First-principles data

Calculations on Sr2LaN2 in R-3m with r2SCAN+rVV10 yield a mean atomic volume of 24.8 Å³ per atom. Calculations on rhombohedral C in R3̄m with r2SCAN+rVV10 yield a mean atomic volume of 9.0 Å³ per atom. When C (Fd-3m) is measured, the volume is 5.67 Å³/atom (303 K, diffraction). Calculations on LaUSi2Te6 in P2/c with DFT (PBE) yield a mean atomic volume of 39.1 Å³ per atom. With DFT-LDA, we obtain for cubic BAs in F4̄3m a mean atomic volume of 13.4 Å³ per atom. In experiments on BAs (F-43m), the volume is 13.63 Å³/atom (diffraction).